Calculated properties

[r2SCAN+U+rVV10] K3CrBr6 (P21/c): m_e* (DOS) = 5.1 m₀, effective density of states for electrons at T = 300 K = 2.9e+20 cm^-3, energy difference from the first conduction band to the next with the same spin = 0.00 eV, spin splitting between the conduction band edges = 1.55 eV, effective mass of a hole (m*_h) = 11 m₀, m_h* (DOS) = 13 m₀
[Boltzmann equation in the hybrid HSE06] NaGe3P3 (Pmc21): relative coherence contribution to the lattice thermal conductivity at 300 K (BTE, HSE06) = 2.58 %, HSE06 Boltzmann-transport lattice thermal conductivity anisotropy (highest/lowest direction) at 300 K = 12.69, lowest principal lattice thermal conductivity (LTC) at 300 K from an HSE06 phonon BTE calculation = 0.69 W m⁻¹ K⁻¹, mean relative phonon linewidth at 300 K (BTE, HSE06) = 1.26 %, average lattice thermal conductivity at 300 K (HSE06) = 3.78 W m⁻¹ K⁻¹
[r2SCAN + SOC] CdGaON (Pca21), CB electrons (remark: The undoped crystal's own electrons and holes change the coefficient by 10 μV/K or more up to 10¹⁸ per cm³ at 900 K, and the second set's often at heavier doping and lower temperature too. Those values hang on the gap, and on giving electrons and holes the same relaxation time. r2SCAN usually makes a gap too narrow. HSE06 gives these bands a gap of 1.64 eV): peak relaxation-time-normalized power factor at 300 K = 1.5 ×10¹⁰ W/(m K² s), peak relaxation-time-normalized power factor at 600 K = 4.1 ×10¹⁰ W/(m K² s), peak relaxation-time-normalized power factor at 900 K = 7.5 ×10¹⁰ W/(m K² s)
[r²SCAN] Pt2MnGe (Cmcm): formation energy from the elements = -0.54 eV/atom
[r²SCAN] Co2MnGa (P4/mmm) (remark: metallic, and in good metals electrons carry most of the heat): K/μ = 1.96, longitudinal speed of sound = 5.96 km s⁻¹, shear wave velocity = 3.28 km s⁻¹, average elastic wave velocity v_m = 3.66 km s⁻¹, Debye temperature (Θ_D) = 482 K, amorphous limit of the lattice thermal conductivity = 1.4 W m⁻¹ K⁻¹ [experimental value: Co2MnGa (L21 full Heusler, Fm-3m): Debye temperature 360 K (single crystal, calorimetric, specific heat)]
[r²SCAN] CaNiTa2N4 (Cmcm): 400–700 nm absorption cross section per volume of a sphere in water in the small-particle limit = 10 μm²/μm³, 700–1350 nm absorption cross section per volume of a sphere in water in the small-particle limit = 6.2 μm²/μm³
[r2SCAN + SOC] CaZnSn (P63mc) (remark: The undoped crystal's own electrons and holes change the coefficient by 10 μV/K or more up to 10²⁰ per cm³ at 300 K, up to 10²⁰ at 600 K and up to 10²⁰ at 900 K, and the second set's often at heavier doping and lower temperature too. Those values, of which some even have their sign reversed, hang on the overlap, and on giving electrons and holes the same relaxation time. r2SCAN can close a real gap): Seebeck coefficient α at 300 K without doping = -17 μV K⁻¹, Seebeck coefficient α at 600 K without doping = -30 μV K⁻¹, Seebeck coefficient α at 900 K without doping = -37 μV K⁻¹
[HSE] CsNaPtCl6 (P312): calculated energy gap = 3.65 eV
[vdW-DF-cx] ScRhNiCd (F-43m): formation energy from the elements = -0.46 eV/atom
[r²SCAN] Zr4Ni (P-1): 400–700 nm absorption cross section per volume of a sphere in water in the small-particle limit = 13 μm²/μm³, 700–1350 nm absorption cross section per volume of a sphere in water in the small-particle limit = 3.9 μm²/μm³
[HISS] Z phase (TaCrN): volume per atom = 10.8 Å3/atom
[HSE] Au5CuBi4(110) surface (I4), thickness t = 18.2 Å: density of states N(E) averaged over approximately E_F ± 0.2 eV = 0.388 states/eV per atom
[HSE] Rb5Pu2F12 (C2/m): calculated energy gap = 0.27 eV
[r2SCAN+rVV10] La4B2CI5 (C2/m), (001) surface, ending in I over La: vacuum work function = 2.44 eV
[r²SCAN] Na3P4 (R-3c): volume per atom = 23.4 Å3/atom
[r2SCAN+rVV10] a-ZnO-Ga2O3-SnO2-WO3 (16.9 mol% SnO2, 13.6 mol% WO3 and 13 mol% Ga2O3, balance ZnO) (remark: a learned potential made the glass): harmonic c_V at 100 K = 0.195 J/g·K, harmonic c_V at 150 K = 0.278 J/g·K, harmonic c_V at 200 K = 0.342 J/g·K, harmonic c_V at 250 K = 0.389 J/g·K, harmonic c_V at 300 K = 0.424 J/g·K, harmonic c_V at 400 K = 0.469 J/g·K
[r2SCAN shifted to the HSE06 gap] Ca3PbTi4O12 (Pm): refractive index (589 nm, 8° from c) = 2.39, n (E ∥ b, λ = 589 nm) = 2.42, principal refractive index at 589 nm (axis close to the bc-plane normal) = 2.44
[r2SCAN+rVV10] TiSnO3(100) surface (P21/m), top layer Sn, then O: displacement of surface tin atoms away from the middle of the slab = -0.01 Å
[r2SCAN+rVV10 with HSE06 band edges] rhombohedral GeTe, O(i) center, Δμ at the growth limit of lowest defect ΔH_f (remark: further charges may be stable): defect formation energy at the valence band maximum (q = 0) = 1.99 eV, defect formation energy at the valence band maximum (q = -2) = 2.12 eV
[HSE] alpha-Mg2V2O7, N(O) center, Wyck. 4e, frac. coords [0.17, 0.13, 0.96]: (0/-) acceptor level above the valence band = 2.42 eV, (0/-) acceptor level below the conduction band = 2.36 eV
[r²SCAN] Hf2IrAu3 (P4mm): number of electrons in occupied 5d states per Hf atom = 3.0, occupied Hf 5d band center relative to the Fermi level = -3.28 eV, number of electrons in occupied 5d states per Ir atom = 8.1, occupied Ir 5d band center relative to the Fermi level = -2.51 eV, number of electrons in occupied 5d states per Au atom = 9.5, occupied Au 5d band center relative to the Fermi level = -5.44 eV
[r2SCAN+rVV10 shifted to the HSE06 gap] LaNpBr6 (P-6): ordinary refractive index at 589 nm = 1.97, real part of the refractive index for E ∥ c at 589 nm = 2.02
[r2SCAN with HSE06 band edges] orthorhombic-I ZrO2 (Pbca), Nb on Zr's site: ZPL (h⁺ capture at q = 0) = 3.92 eV, d_FC (hole capture, initial charge state 0) = 0.84 eV, mean phonon energy E_ph for capture of a hole by the 0 charge state = 76 meV, lower limit of the Huang-Rhys parameter for hole capture at q = 0 = 11.0, classical barrier for nonradiative hole capture in charge state 0 = 2.84 eV, photoluminescence peak energy for radiative recombination of a valence-band hole with the defect in charge state 0 = 3.08 eV
[r2SCAN shifted to the HSE06 gap] Bi3RuO7 (C2221): calculated absorption edge offset above E_g = 0.17 eV, direct absorption edge (α = 10 μm⁻¹) = 1.37 eV, direct-transition absorption coefficient α(589 nm) = 28 per μm, ideal PCE at 0.5 μm absorber thickness (direct transitions only) = 28.8 %
[r²SCAN] V2O(PO4) (I41/amd), (101)-oriented surface, top layer 3 O, then P: vacuum work function = 6.43 eV
[r²SCAN] Sc4MgCuGa2 (R-3m): partial DOS of Sc 3d states at E_F per eV and Sc atom = 1.11, partial DOS of Cu 3d states at E_F per eV and Cu atom = 0.18, partial DOS of Ga 4s states at E_F per eV and Ga atom = 0.015, partial DOS of Ga 4p states at E_F per eV and Ga atom = 0.069
[r²SCAN] Ba7In2Se6F8 (C2/m), neutral Vac(Se) center, 4i, frac. coords. 0.24 0 0.85, μ_Se at the Se-rich limit: defect formation energy without geometry optimisation = 2.84 eV, net moment change = 0.0 Bohr magnetons
[r²SCAN] Hg2Tl7 (P-3m1): partial DOS of Hg 5d states at E_F per eV and Hg atom = 0.014, partial DOS of Tl 6s states at E_F per eV and Tl atom = 0.072, partial DOS of Tl 6p states at E_F per eV and Tl atom = 0.38
[r2SCAN+rVV10] Rb4Th2(P2Se6)3 (P-1): volume per atom = 28.8 Å3/atom [experimental value: Rb4Th2(P2Se6)3 (P1): volume 28.71 Å³/atom (223 K, diffraction)]
[r²SCAN] CuBeF5 (C2/c): magnetic moment = 0.00 μB per atom
[r²SCAN] SrZnSn(PO4)2 (P-1): calculated E_g^dir = 3.85 eV, calculated band gap including spin-orbit coupling = 3.84 eV
[r²SCAN] Hf2MoFe3 (R-3m): number of electrons in occupied 5d states per Hf atom = 3.1, occupied Hf 5d band center relative to the Fermi level = -2.16 eV, number of electrons in occupied 4d states per Mo atom = 5.5, occupied Mo 4d band center relative to the Fermi level = -2.48 eV, number of electrons in occupied 3d states per Fe atom = 6.7, occupied Fe 3d band center relative to the Fermi level = -2.65 eV